Compound	Space group	lab value	Method	Remark	Highest optical phonon frequency at Γ [cm⁻¹]
cubic yttrium oxide	-	highest zone-centre phonon 592 cm⁻¹ (powder, Raman)	r2SCAN	without LO-TO splitting	592
V$_3$Sb$_2$ (vanadium antimonide)	C2/m	-	r2SCAN	without LO-TO splitting	279
YSc$_4$Ir$_5$ intermetallic	P4/mmm	-	PET-OMat-S (machine-learned potential)	without LO-TO splitting	337
ZrAu3	P63/mmc	-	PET-MAD-S 1.6 (machine-learned potential)	without LO-TO splitting	176
Sc$_2$RuNi intermetallic	P4/mmm	-	vdW-DF3-opt1	without LO-TO splitting	322
Ca$_2$MgAu$_2$ intermetallic	Immm	-	HSE06	without LO-TO splitting	241
Ba$_2$SrO$_3$ (barium strontium oxide)	P-3m1	-	PET-MAD-S 1.6+D3(BJ) (machine-learned potential)	without LO-TO splitting	417
bismuth diselenide	C2/m	-	r²SCAN+rVV10	without LO-TO splitting	284